Calculated properties

- triclinic K4U5O15(TeO3)2 (P-1, No. 2): r2SCAN second-order elastic constant C11 54.7 GPa, second-order elastic constant C12 22.5 GPa, second-order elastic constant C13 24.1 GPa, second-order elastic constant C22 119 GPa, second-order elastic constant C23 27.4 GPa, second-order elastic constant C33 69.8 GPa
- orthorhombic SrBi2S4 (Pnma, No. 62): HSE06 computed smallest direct band-gap energy E_g,dir 2.18 eV, bandgap calculated with spin–orbit coupling (SOC) 1.35 eV, computed lowest direct bandgap including spin-orbit interaction 1.35 eV
- amorphous Se0.61Sb0.27Si0.12: r2SCAN+rVV10 (remark: a learned potential made the glass) dens. 4.587 g cm⁻³, modulus of elasticity 16.900 GPa, mean number of nearest neighbours 2.593, average bond length 2.517 angstrom, formation energy -0.270 eV atom⁻¹
- cubic KLa2Sb3O11 (Pn-3, No. 201): r2SCAN average volume per atom 13.3 A^3/atom
- AgZn2AlO4 (I-42m): LDA enthalpy of formation -1.90 eV atom⁻¹
- tetragonal Rh2Ni3 (I4/mmm, No. 139): PBEsol lowest Γ-point phonon frequency excluding acoustic modes (imaginary reported as negative) 111.4 cm⁻¹
- orthorhombic Ca3Au4Sn4 (Immm, No. 71): r2SCAN 3d-projected local density of states at the Fermi level per eV per calcium atom 0.37, 5d-projected local density of states at the Fermi level per eV per gold atom 0.070, 5s-projected local density of states at the Fermi level per eV per tin atom 0.058, 5p-projected local density of states at the Fermi level per eV per tin atom 0.40
- TiFe2Ir (F-43m), neutral Ir-on-Fe antisite (next to 4 Fe and 4 Ir), 32-atom cell: PBEsol average outward relaxation of the first-neighbor shell around the defect 0.065 angstrom, largest displacement of a host atom 0.090 angstrom
- orthorhombic CaYPd2In4 (Amm2, No. 38): r2SCAN In 5p electron count per atom (filled states) 2.3, centre of gravity of the occupied In 5p states with respect to the Fermi energy -2.71 eV
- tetragonal Ge2ClF5 (I4mm, No. 107): PBEsol lowest Γ-point phonon frequency excluding acoustic modes (imaginary reported as negative) -63.41 cm⁻¹, average ε_∞ 2.975, static refractive index n(0) averaged over directions 1.725, extraordinary minus ordinary refractive index 0.233
- tetragonal Ca2RhH5 (I4mm, No. 107): r2SCAN Rh 4d electron count per atom (filled states) 8.6, occupied Rh 4d band center relative to the valence band maximum -2.97 eV, H 1s electron count per atom (filled states) 1.4, occupied H 1s band center relative to the valence band maximum -4.63 eV
- Ba2AuGa3Ge4 (P-4m2): r2SCAN average volume per atom 22.8 A^3/atom
- tetragonal K3NpO2F5 (I41/a, No. 88), O 1s core level, reference: IrO2, in space group 136: r2SCAN initial-state contribution to the core-level shift -2.11 eV
- Mg2AlCr3S8 (R-3m), temperature: 300: Boltzmann equation in PET-OMat, on a structure that the potential relaxed and DFT didn't (remark: without scattering by spins) average lattice thermal conductivity at room temperature from the Boltzmann transport equation with a machine-learned potential 13.52 W/mK, highest principal lattice thermal conductivity at room temperature from the Peierls–Boltzmann equation with a machine-learned force field 13.56 W/mK, lattice thermal conductivity along the least conductive direction at room temperature (BTE, machine-learned potential) 13.50 W/mK, ratio of maximum to minimum directional lattice thermal conductivity at room temperature from the Boltzmann transport equation with a machine learning interatomic potential 1.00, orientation-averaged phonon thermal conductivity at room temperature excluding phonon-isotope scattering (BTE with MLIP force constants) 13.69 W/mK, lattice thermal conductivity along the a axis at room temperature from the Boltzmann transport equation with a machine learning interatomic potential 13.50 W/mK
- RhSb3 (Im-3): RPBE enthalpy of formation -0.38 eV atom⁻¹ [experimental value: formation enthalpy -140 kJ/mol (by direct synthesis calorimetry)]
- rhombohedral Rh3Pb2Se2 (R-3m, No. 166): r2SCAN ρ_a(300 K) 79 micro-ohm cm, resistivity parallel to c at room temperature 110 micro-ohm cm